Calculated properties

| Compound | Symmetry | Case | Theory | Remark | Result | experiment |
|---|---|---|---|---|---|---|
| HfMo2Nb2 | Cmcm, no. 63 | - | r2SCAN meta-GGA | - | ħω_p (intraband, unscreened) 5.97 eV; lowest unscreened intraband plasma energy over electric-field directions 4.96 eV; lowest bulk plasmon energy 10.69 eV; plasmonic FOM (−Re ε/Im ε) at 633 nm 0.12; fraction of incident sunlight absorbed by an opaque specimen 34 %; visible transmittance T_vis at a film thickness of 10 nm 19 % | - |
| RhBr3 | C2/m | electrons | HSE06 with spin–orbit coupling | - | maximum PF/τ at 300 K 18 ×10¹⁰ W/(m K² s); maximum PF/τ at 600 K 35 ×10¹⁰ W/(m K² s); maximum PF/τ at 900 K 40 ×10¹⁰ W/(m K² s) | - |
| AlScSnZn | Pmmm, no. 47 | - | r2SCAN meta-GGA | - | calculated electronic band gap 0.00 eV | - |
| HgNaO4Re | Cmcm, no. 63 | - | r²SCAN+rVV10 | - | ΔEf -1.60 eV atom⁻¹ | - |
| GdHgPd | P-62m, no. 189 | - | r2SCAN meta-GGA | - | average atomic basin volume of gadolinium from Bader analysis 18.0 Å3; average atomic basin volume of palladium from Bader analysis 22.6 Å3; average atomic basin volume of mercury from Bader analysis 25.0 Å3 | - |
| MgNiBr4 | R-3m | - | r²SCAN+U+rVV10 | - | ΔEf -1.18 eV atom⁻¹ | - |
| Ir3La3O11 | Pn-3, no. 201 | - | r2SCAN meta-GGA | - | calculated density 9.06 g cm⁻³; energy above the lowest-energy combination of other phases -14 meV per atom; cohesive energy Ec 5.99 eV atom⁻¹; density of states at the Fermi level 0.24 per eV per atom | - |
| trigonal antimony triiodide | - | - | r²SCAN+rVV10 shifted to the HSE06 gap | - | static refractive index n(0) 2.80; electronic contribution to the dielectric constant 7.83; n(589 nm) 3.29; Δn(λ → ∞) 0.079; double refraction for 589 nm light 0.200; photon energy hν at the 1 per micron onset of direct absorption 2.62 eV | refractive index = 2.78 (at 589 nm, 298 K), electronic permittivity = 5.3 (in the basal plane), size of the birefringence = 0.46 (single crystal, at 700 nm, 295 K, uniaxial negative) |
| In(101) deposited on O-terminated PtCoO2(0001) (delafossite type) | - | - | r²SCAN+rVV10 | this method failed its lab check | work of separation 2.72 J/m2; work of adhesion (capped at twice the metal surface energy) 1.03 J/m2; θc 0 deg | - |
| Ta3Au | P4/mmm | - | r2SCAN meta-GGA | - | avg. Im ε_inter for λ from 800 to 2500 nm 44 | - |
| alpha-nickel diarsenide | - | - | r2SCAN meta-GGA | - | Ni 3d electron count per atom (filled states) 8.7; band center ε_3d − EF of occupied Ni states -2.82 eV; As 4s electron count per atom (filled states) 1.7; band center ε_4s − EF of occupied As states -11.18 eV; As 4p electron count per atom (filled states) 3.4; band center ε_4p − EF of occupied As states -3.76 eV | - |
| AuCuNi2Sn4 | P-3m1, no. 164 | - | MACE-MPA-0 (machine-learned potential) | - | G_VRH 34.70 GPa; Hill Young's modulus EH 91.71 GPa; C11 124.2 GPa; C12 71.98 GPa; C13 54.00 GPa; C33 163.1 GPa | - |
| Co5SbY12 | Immm, no. 71 | - | r2SCAN meta-GGA | - | g(EF) 0.54 per eV per atom | - |
| rock-salt potassium hydride | - | - | HSE06+D3 | - | volume per atom 20.9 Å³/atom | volume = 23.15 Å³/atom (diffraction) |
| AgPS | Pnma, no. 62 | Br incorporated on the S sublattice (Br_S) | HSE06 hybrid DFT | - | (1+/0) CTL above the VBM 0.49 eV; (1+/0) CTL below the CBM 0.40 eV; (0/1−) CTL above the VBM 0.60 eV; (0/1−) CTL below the CBM 0.29 eV | - |
| Ce2Li2O2TeS | Imma | - | SOGGA | - | maximum site-projected spin moment 0.904 μB | - |
| K2ThBr6 | P21/c | - | r²SCAN+rVV10 | - | ΔEf -2.00 eV atom⁻¹ | - |
| wurtzite beryllium oxide | P63mc, no. 186 | Pd_i migration, charge state +2 | r2SCAN meta-GGA | - | migration barrier for 3D percolation 1.06 eV | - |
| SbSn2Te | P4/mmm, no. 123 | - | rev-vdW-DF2 | - | volume per atom 30.5 Å³/atom | - |
| Pb3SeTe2 | P4/nmm, no. 129 | (100) surface plane, 11.3 Å slab | HSE06 hybrid DFT | - | mean nearest-neighbour (NN) spacing 2.962 Å; extent of the slab's atomic coordinates along the surface normal 9.290 Å; min. internuclear distance 2.738 Å | - |
| Cl8Hg2PdRb2 | C2/m, no. 12 | - | r²SCAN+rVV10 | - | elastic tensor component C11 43.2 GPa; elastic tensor component C12 11.3 GPa; elastic tensor component C13 13.0 GPa; elastic tensor component C22 32.4 GPa; elastic tensor component C23 9.1 GPa; elastic tensor component C33 30.0 GPa | - |
| LaMoN2O | P21/c, no. 14 | - | r2SCAN meta-GGA | - | volume per atom 12.7 Å³/atom | - |
| 4H-zinc sulfide | - | (0001) in-plane biaxial strain of +2.4% | DFT (PBEsol) | - | frequency of the lowest Γ-point optical mode (negative values denote imaginary frequencies) 51.11 1/cm; average κL at 300 K 25.39 W m⁻¹ K⁻¹; lattice contribution to the thermal conductivity normal to the c axis at 300 K 26.18 W m⁻¹ K⁻¹; c-axis lattice thermal conductivity at 300 K 23.80 W m⁻¹ K⁻¹; κl,avg (300 K, no isotope scattering) 27.25 W m⁻¹ K⁻¹ | unstrained ZnS (phase not stated): thermal conductivity = 0.27 W/(cm K) (300 K, pulse method); unstrained ZnS (wurtzite, P63mc): thermal conductivity = 27 W/(m K) (in the basal plane); unstrained ZnS (zincblende, F-43m): thermal conductivity = 0.264 W/(cm K) (273 K) |
| Rh3Ti4V | I4/mmm, no. 139 | - | r2SCAN meta-GGA | - | volume-normalized absorption cross section of a small nanosphere in water (400–700 nm) 13 μm²/μm³; volume-normalized absorption cross section of a small nanosphere in water (700–1350 nm) 2.7 μm²/μm³ | - |